Simulation summary

formula; symmetry; case; method; remark; highest optical phonon frequency at Γ [cm-1]; experimental value
NiGe3P4; I-42m; -; r2SCAN; without LO-TO splitting; 394; -
BaPtAu4; Cmmm; -; SevenNet-0 (machine-learned potential); without LO-TO splitting; 136; -
VAuGa2; P4/mmm; -; PET-OMat-S (machine-learned potential); without LO-TO splitting; 272; -
ZrSn2S3Se3; P3m1; -; HSE06+D3(BJ); without LO-TO splitting; 349; -
Ag2HgSiSe4; I-42m; -; PBEsol; without LO-TO splitting; 395; -
PdSi2; Fm-3m; on the lattice of NiSi2; GAM; without LO-TO splitting; 425; -
marcasite iron ditelluride; -; pressure: 3 GPa; PBEsol; without LO-TO splitting; 290; -
TiTaNiAu; P4mm; -; SevenNet-l3i5 (machine-learned potential); without LO-TO splitting; 238; -
Co2RhAl; P4/mmm; -; HISS; without LO-TO splitting; 312; -
CaLa2Mg; P4mm; -; PBEsol; without LO-TO splitting; 194; -
VW3; Immm; -; SevenNet-0 (machine-learned potential); without LO-TO splitting; 218; -
BaCa2LaIr; P4/mmm; -; MACE-MPA-0 (machine-learned potential); without LO-TO splitting; 190; -
FeCo2PtNi4; Pmmm; -; PBEsol; without LO-TO splitting; 278; -
Ti4ZrRh; P4/mmm; -; PBEsol; without LO-TO splitting; 307; -
strontium pyrosulfate; P-1; -; r2SCAN; without LO-TO splitting; 1342; -
Nb3Pt3Ge2Si; P-62m; -; PET-OMat-S (machine-learned potential); without LO-TO splitting; 322; -
Pb3SnO6; R-3; pressure: 1.5 GPa; r2SCAN; without LO-TO splitting; 682; -
LBGO; P31; -; r2SCAN; without LO-TO splitting; 1100; -
ScNi2; Fd-3m; -; r2SCAN; without LO-TO splitting; 331; -
Ca2OsBiO6; R-3; -; MACE-MPA-0 (machine-learned potential); without LO-TO splitting; 638; -
Sr3ZnCoO6; C2/c; -; r²SCAN+U; without LO-TO splitting; 606; -
boron monophosphide; R-3m; -; r2SCAN; without LO-TO splitting; 842; BP (zinc blende, F-43m): highest zone-centre phonon 794 cm⁻¹ (300 K, Raman scattering)
ZnSc2GeN4; I-4; -; PBEsol; without LO-TO splitting; 685; -
MgCd3SeTe3; P3m1; +1.5% strain along the [11-20] axis, no transverse cell relaxation; r2SCAN; without LO-TO splitting; 258; -